First-principles data

| formula | symmetry | system | experiment | method | remark | result |
|---|---|---|---|---|---|---|
| CdMgBa$_{2}$Te$_{4}$ | Pmc2$_{1}$ | temperature: 300, bands: hse06, carriers: electrons, doping: 19 | - | AMSET (r²SCAN's bands fitted to HSE06's, with spin-orbit coupling) | - | AMSET electron drift mobility at room temperature 26 cm²/(V s); AMSET-calculated n-type mobility at room temperature along the axis with the second-highest mobility 26 cm²/(V s); ratio of POP to total scattering rate for electrons in the pristine crystal at room temperature 100 %; intrinsic electron–polar-phonon scattering rate at room temperature 166.2 per ps; AMSET carrier mobility at an n-type doping level of 10¹⁹ cm⁻³ and T = 300 K 68 cm²/(V s); electrical conductivity σ calculated with AMSET for 10¹⁹ cm⁻³ electron doping at room temperature 109 S/cm |
| MnK$_{2}$SbCl | P4/nmm | - | - | r²SCAN+rVV10 | - | electron density-of-states effective mass 0.55 m₀; electron effective mass in the lightest direction 0.54 m₀; maximum directional electron effective mass 0.99 m₀; vertical energy gap from the conduction band edge to the next band up 0.32 eV; valence-band DOS effective mass 2.41 m₀; m$_{h}$* along the lightest direction 0.39 m₀ |
| CuRb$_{2}$F$_{6}$ | I4/mmm | - | - | r²SCAN | - | density 3.86 g/cc; cohesive energy 3.40 eV/atom |
| Ga$_{2}$Ba$_{3}$N$_{4}$ | Pnna | temperature: 300 | - | Boltzmann equation in r²SCAN | - | average lattice thermal conductivity at room temperature from the Boltzmann transport equation with r2SCAN 1.98 W m⁻¹ K⁻¹; smallest principal value of the lattice thermal conductivity tensor at room temperature calculated with the r²SCAN functional 1.41 W m⁻¹ K⁻¹; lattice thermal conductivity anisotropy κ$_{max}$/κ$_{min}$ at room temperature (r2SCAN) 2.2; r2SCAN average phonon linewidth-to-frequency ratio at room temperature 2.5 %; relative coherence contribution to the lattice thermal conductivity at room temperature (BTE, r2SCAN) 20 % |
| AuHoSi | P6$_{3}$mc | - | - | r²SCAN | - | density 10.68 g/cc; E$_{hull}$ (compound itself excluded from the hull) -18 meV/atom; total DOS at the Fermi energy 0.39 per eV per atom |
| BiNiO(BO3) | Pnma | - | - | r²SCAN+U | - | mean atomic volume 11.2 Å³/atom |
| Li$_{2}$Te | Pn-3m | - | Li2Te (Fm-3m): cohesive energy 2.97 eV per atom (heats of formation); Li2Te (fluorite, Fm-3m): density 3.39 g/cm³ (X-ray) | r²SCAN | - | density 2.16 g/cc; E$_{hull}$ (compound itself excluded from the hull) 337 meV/atom; cohesive energy 2.67 eV/atom |
| Cu$_{2}$BiYS$_{4}$ | P3m1 | - | - | PBEsol | - | density 5.68 g/cc |
| NiEr2BaO5 | Immm, orthorhombic | - | volume 13.54 Å³/atom (diffraction) | PBE | - | mean atomic volume 13.6 Å³/atom |
| perovskite MnRbF$_{3}$ | Pm-3m | transition: Néel | Curie-Weiss temperature -118 K (cubic) | r²SCAN+U fit to orders | - | paramagnetic Curie temperature θ$_{p}$ by total-energy mapping of magnetic orders -116 K; spin-wave bandwidth from exchange constants fitted to magnetic orderings 11 meV; magnon velocity from energy mapping 4.1 km s⁻¹ |
| Mg$_{2}$GeSe$_{4}$ | I-42m | - | - | r²SCAN+rVV10 | - | mean atomic volume 27.1 Å³/atom |
| AlBaGeH | P3m1 | - | volume 21.32 Å³/atom (300 K, diffraction) | PBEsol | - | mean atomic volume 20.6 Å³/atom |
| CsYP2O7 | P21/c | - | - | r²SCAN | - | mean atomic volume 16.9 Å³/atom |
| orthorhombic LuLaO$_{3}$ | - | - | optical gap 5.6 eV (perovskite) | HSE06 | - | calculated energy band gap 6.36 eV |
| sudburyite (PdSb) | - | - | - | PBEsol | - | modulus of rigidity (Hill average) 34.51 GPa; modulus of elasticity (Hill average) 94.62 GPa; elastic constant C$_{11}$ 159.6 GPa; elastic constant C$_{12}$ 114.4 GPa; elastic constant C$_{13}$ 90.96 GPa; elastic constant C$_{33}$ 187.8 GPa |
| SnPbS$_{3}$ | C2/m | - | SnPbS3 (orthorhombic, Pnma): density 5.96 g/cm³ | r²SCAN+rVV10 | - | density 5.52 g/cc; E$_{hull}$ (compound itself excluded from the hull) 95 meV/atom; cohesive energy 3.66 eV/atom |
| SnYSbO$_{6}$ | P312 | - | - | HSE06 | - | calculated direct gap E$_{g}$^dir 5.24 eV; density 6.03 g/cc |
| Zr$_{2}$VN$_{3}$ | P-3m1 | - | - | PBEsol | doubtful | in-plane ρ$_{0}$ × λ (⊥ c) 7.916 10⁻¹⁶ Ω m²; ρ$_{0λ}$ along c 9.180 10⁻¹⁶ Ω m²; Poisson's ratio (Hill) 0.264; longitudinal wave velocity of the polycrystalline aggregate 8.286 km s⁻¹; S-wave velocity of the polycrystalline material 4.695 km s⁻¹; Debye temperature derived from elastic moduli 706.1 K |
| Sr4P3 | I-43d | - | - | r²SCAN | - | magnetization M 0.00 μB per atom |
| MoLi$_{2}$O$_{4}$ | Fddd | - | - | PBE | - | magnetization M 0.00 μB per atom |
| AgNd5Se8 | I-4, tetragonal | - | - | r²SCAN | - | mean atomic volume 25.4 Å³/atom |
| Cu$_{3}$Pd$_{2}$Gd | Imm2 | - | - | r²SCAN | - | mean atomic volume 15.8 Å³/atom |
| ThMnSiN | P4/nmm | - | - | r²SCAN+rVV10 | - | mean atomic volume 17.7 Å³/atom |
| MgO | Fm-3m | +2.25% shear strain between [001] and [110] | unstrained MgO (NaCl type, Fm-3m): band gap 8.0 eV | HSE06@PBE | - | calculated energy band gap 6.38 eV |